Computed values

Tc₂Al (space group I4/mmm) / r²SCAN / magnetic moment: 0.00 Bohr magnetons per atom
Li2AuCoO4 (space group Pm) / HSE06 / magnetic moment: 0.00 Bohr magnetons per atom
Cd₂P₂O₇ (space group P-1) / r2SCAN+rVV10 / magnetic moment: 0.00 Bohr magnetons per atom
Cu3Mo2O9 (space group P-1) / r²SCAN / magnetic moment: 0.00 Bohr magnetons per atom
La₅GeSi₂ (space group I4/mcm) / r²SCAN / magnetic moment: 0.12 Bohr magnetons per atom
ordered Li₃Mg₃Ga₀.₅Al₀.₅P₄ (space group F-43m) / r2SCANh / magnetic moment: 0.00 Bohr magnetons per atom
CuSiO3·H2O (space group R-3) / r²SCAN / magnetic moment: 0.00 Bohr magnetons per atom
ScMgSn (space group P4/nmm) / r²SCAN / magnetic moment: 0.00 Bohr magnetons per atom
Th₈HfS₁₇ (space group C2/m) / r²SCAN / magnetic moment: 0.04 Bohr magnetons per atom
SrCdB₈O₁₄ (space group Pmn2₁) / r²SCAN / magnetic moment: 0.00 Bohr magnetons per atom
RbPuWO6 (space group Imma) / r²SCAN / magnetic moment: 0.00 Bohr magnetons per atom
KV₂TeO₈ (space group C2/m) / r²SCAN / magnetic moment: 0.00 Bohr magnetons per atom
Zr4FeCo3 (space group I4/mmm) / r²SCAN / magnetic moment: 0.40 Bohr magnetons per atom
Mn₄ZnC₂As (space group P-6m2) / r²SCAN / magnetic moment: 0.00 Bohr magnetons per atom
MnCuAu₂ (space group Pmmn) / r²SCAN / magnetic moment: 1.09 Bohr magnetons per atom
Ba2MgRuO6 (space group Fm-3m) / r²SCAN / magnetic moment: 0.20 Bohr magnetons per atom
Fe₃Co₂Pt (space group P-3m1), using the Fe₃Co₂Ni cell parameters / PBEsol / magnetic moment: 1.95 Bohr magnetons per atom
Cs2AgF4 (space group Cmce) / optB86b-vdW (remark: in its own antiferromagnetic order) / magnetic moment: 0.00 Bohr magnetons per atom [measured: saturation moment per atom = 0.1143 μB (K2NiF4-type layered perovskite, powder, 5 K, field-magnetization scan)]
CoGe (space group Pnma), (100) slab, 8.0 Å thin film / BEEF-vdW / magnetic moment: 0.46 Bohr magnetons per atom
ScZrGe (space group P-62m) / r²SCAN / magnetic moment: 0.00 Bohr magnetons per atom
Ni₂Rh₉Pt (space group P4/mmm) / r²SCAN / magnetic moment: 0.00 Bohr magnetons per atom
Mn₅ZnGa₄ (space group P4/mmm) / HSE03 / magnetic moment: 1.84 Bohr magnetons per atom
Ni3S4 (space group Fd-3m) / LAK / magnetic moment: 0.00 Bohr magnetons per atom
La₂SI₂ (space group R-3m) / rev-vdW-DF2 / magnetic moment: 0.00 Bohr magnetons per atom